{"compound": "B4C4La", "space_group": "P-6m2", "system": "(0001) biaxial strain, ε = +2.4%", "method": "DFT-LDA", "average volume per atom [Å3/atom]": 13.1}
{"compound": "Ag2B2Se3Te", "space_group": "C2", "method": "r2SCAN meta-GGA", "average volume per atom [Å3/atom]": 20.2}
{"compound": "AlLiS2", "space_group": "P-3m1", "method": "r2SCAN+D3(BJ)", "average volume per atom [Å3/atom]": 15.6}
{"compound": "clinopyroxene GeMgO3", "space_group": "C2/c", "method": "r2SCAN meta-GGA", "average volume per atom [Å3/atom]": 10.9, "measured": "volume = 10.88 Å³/atom (293 K, diffraction)"}
{"compound": "C11b AlCr2", "space_group": "I4/mmm", "system": "(110) biaxial strain, ε = +0.8%", "method": "MS2", "average volume per atom [Å3/atom]": 12.4}
{"compound": "CdO4Sn3", "space_group": "Pmm2", "method": "rVV10", "average volume per atom [Å3/atom]": 18.3}
{"compound": "Bi2PSc4Se", "space_group": "P4/mmm", "method": "DFT (PBEsol)", "average volume per atom [Å3/atom]": 22.7}
{"compound": "Cs2Ac2Se3S", "space_group": "Pm", "method": "r2SCAN meta-GGA", "average volume per atom [Å3/atom]": 38.1}